Simulation summary

We ran PET-OMat-S+D3(BJ) (machine-learned potential) on monoclinic C18H12N2O2 in C2, #5 (2 GPa) (remark: without LO-TO splitting) and found that its highest optical phonon frequency at Γ is 3178 cm⁻¹.

When free carriers (electrons) in orthorhombic Ba2Si5N8 in Pmn2_1, #31 is calculated with HSE06 + spin-orbit coupling, the S (300 K, doping 1e+18 cm⁻³) is -587 μV/K, the S (300 K, doping 1e+19 cm⁻³) is -389 μV/K, the S (300 K, doping 1e+20 cm⁻³) is -194 μV/K and the S (300 K, doping 1e+21 cm⁻³) is -47 μV/K.

We ran DFT-r2SCAN on triclinic Co4Ni7Pt in P-1, #2 and found that its B0 is 222 GPa.

We ran r²SCAN+U on triclinic Sr2ScWO6 in P-1, #2 and found that its Vzz at the Sr nucleus is -2.38 ×10²¹ V/m², its Sr-site field-gradient asymmetry parameter is 0.29, its Sr quadrupolar coupling magnitude is 17.6 MHz, its highest ν_NQR(Sr) is 2.91 MHz, its Vzz at the Sc nucleus is 1.74 ×10²¹ V/m² and its Sc-site field-gradient asymmetry parameter is 0.44.

When the (110) surface of Ga2TeSe2 in I41md (another cut) is calculated with r²SCAN+rVV10, the surface energy γ is 0.58 J m-2.

We ran HSE06+D3 on orthorhombic AuS2Cl in C222_1, #20 and found that its mean atomic volume is 25.2 Å3/atom.

When Be on Al's site in zinc-blende AlAs in F-43m is calculated with DFT-HSE06, the transition level ε(0/−) measured from the VBM is 0.10 eV and the transition level ε(0/−) measured down from the CBM is 2.00 eV.

When monoclinic Ba5V5O14 in C2, #5 is calculated with r²SCAN+U, the distance to the convex hull is 1 meV/atom and the mass density is 5.57 g cm⁻³.

We ran DFT-r2SCAN on tetragonal Sr8RuIr3O16 in I-4, #82 and found that its calculated energy gap including spin-orbit interaction is 0.00 eV.

When Pm-3m YbPd(111) on P-3m1 SrMg2Sb2(0001) is calculated with r²SCAN+rVV10, the shortest distance across the interface is 2.73 Å.

We ran PET-OMAD-S (machine-learned potential) on CsNa2Au3Bi2 in R-3m and found that its mean atomic volume is 29.6 Å3/atom.

We ran r²SCAN+U on Ca3Cu2V3O12 in I41/acd and found that its avg. Bader charge (Ca) is 1.63 e, its avg. Bader charge (Cu) is 1.11 e, its avg. Bader charge (V) is 2.25 e and its avg. Bader charge (O) is -1.15 e.

We ran r²SCAN + spin-orbit coupling on p-type carriers in tetragonal Zn3WN4 in I-42m, #121 and found that its maximum power factor per unit relaxation time (PF/τ) at 300 K is 26 ×10¹⁰ W/(m K² s), its maximum power factor per unit relaxation time (PF/τ) at 600 K is 57 ×10¹⁰ W/(m K² s) and its maximum power factor per unit relaxation time (PF/τ) at 900 K is 72 ×10¹⁰ W/(m K² s).

We ran DFT-r2SCAN on a neutral S vacancy in Ca10As2S7 in C2/m (S-rich) and found that its formation energy E_f is 5.27 eV.

When KCe(SO4)2·H2O in P21/c is calculated with r²SCAN+U, the distance to the convex hull is 3 meV/atom and the mass density is 3.29 g cm⁻³.

When In in place of Si at the interface of TiSi(111) on Si(001) (1.12×10¹⁴ per cm²) is calculated with DFT-r2SCAN (remark: a nearly equal site gives another shift; an idealized interface; this method failed its lab check), the ΔSBH for electrons (doped − undoped) is 0.15 eV.

We ran r²SCAN+rVV10 on tetragonal MgBe12C5N2 in I-4m2, #119 and found that its mean atomic volume is 7.2 Å3/atom.

We ran r²SCAN+rVV10 on monoclinic AgSn2As3 in Cc, #9 and found that its average second-order on-site IFC of Ag atoms is 74 N/m, its average second-order on-site IFC of Sn atoms is 150 N/m and its average second-order on-site IFC of As atoms is 139 N/m.

When trigonal KNaCu2Se2 in P-3m1, #164 (-3% biaxial strain parallel to (0001)) is calculated with PBEsol+D3(BJ), the ΔE vs. the undeformed cell is 22.76 meV/atom and the mean in-plane normal stress in the tension-positive convention is -6.222 GPa.

We ran rVV10 on a two-dimensional structure of monoclinic Mo2SSe2Te in Cm, #8 (1 ML) and found that its energy of cleavage is 0.43 J m-2.

We ran DFT-r2SCAN on tetragonal RuAuZn2 in P4/mmm, #123 and found that its B0 is 176 GPa.

We ran DFT-r2SCAN on monoclinic Li5PaO5 in C2/m, #12 and found that its density-of-states mass of conduction electrons is 6.2 mₑ, its Nc at 300 K is 3.9e+20 cm^-3, its E_CB2 − E_CB1 is 0.62 eV, its hole mass is 2.2 mₑ, its mh* (DOS) is 2.7 mₑ and its Nv at 300 K is 1.1e+20 cm^-3.

We ran DFT-r2SCAN on monoclinic Ba2Ni2Ga in C2/c, #15 and found that its (ρλ)_max (worst transport axis) is 59.3 ×10⁻¹⁶ Ω m².

When β-germanium(IV) sulfide in P2_1/c, #14 is calculated with r²SCAN+rVV10, the rms vibrational amplitude of germanium along a single axis at T = 298 K is 0.133 Å and the rms vibrational amplitude of sulfur along a single axis at T = 298 K is 0.158 Å.

When SrRuGa4 in Pmma is calculated with DFT-r2SCAN, the Vzz at the Sr nucleus is -3.58 ×10²¹ V/m², the Sr-site field-gradient asymmetry parameter is 0.94, the Sr quadrupolar coupling magnitude is 26.4 MHz and the highest ν_NQR(Sr) is 4.07 MHz.

When S on a lattice site in diamond cubic silicon is calculated with DFT-HSE06, the M_tot (q = +2) is 0 μB, the M_tot (q = +1) is 1 μB and the M_tot (q = 0) is 0 μB.

When trigonal ordered In0.5Ga0.5P in P3m1, #156 (superlattice period 3 + 3) is calculated with GLLB-SC, the calculated bandgap energy is 1.15 eV. In the lab, In0.5Ga0.5P (alloy, F-43m) shows a band gap of 1.9 eV (295 K).

When AgGaGeSe4 in I-4 is calculated with r²SCAN+rVV10, the highest lattice vibrational frequency is 292 cm⁻¹, the highest zone-center longitudinal optical phonon frequency is 291 cm⁻¹, the mean phonon frequency is 150 cm⁻¹, the Debye temperature θD from the average phonon frequency is 289 K, the width of the widest forbidden frequency range between phonon bands is 19 cm⁻¹ and the vibrational zero-point energy is 28.0 meV/atom.

We ran DFT-r2SCAN on tetragonal Sr2Ir4Ge3As in P-4m2, #115 and found that its DOS(EF) is 0.43 per eV per atom.

We ran r²SCAN+rVV10 on monoclinic Y5AsTe5 in C2/m, #12 and found that its ωp is 3.23 eV, its Fermi velocity vF (rms) is 6.06 ×10⁵ m/s, its figure of merit ρ0λ is 29.6 ×10⁻¹⁶ Ω m², its minimum unscreened plasma frequency is 2.81 eV, its plasma frequency along the direction where it is highest is 3.61 eV and its ρ × λ (best axis) is 25.2 ×10⁻¹⁶ Ω m².

When cubic strontium nitride hydride (Sr2NH) in Fd-3m, #227 is calculated with DFT-r2SCAN, the nitrogen 2p occupation number per atom is 4.8, the N 2p-band center vs. VBM (occupied states) is -0.35 eV, the hydrogen 1s occupation number per atom is 1.6 and the H 1s-band center vs. VBM (occupied states) is -3.14 eV.

We ran DFT-r2SCAN on tetragonal Y2Au3Ga5 in P-4m2, #115 and found that its mean Y Bader volume is 16.5 Å3, its mean Au Bader volume is 25.8 Å3 and its mean Ga Bader volume is 16.4 Å3.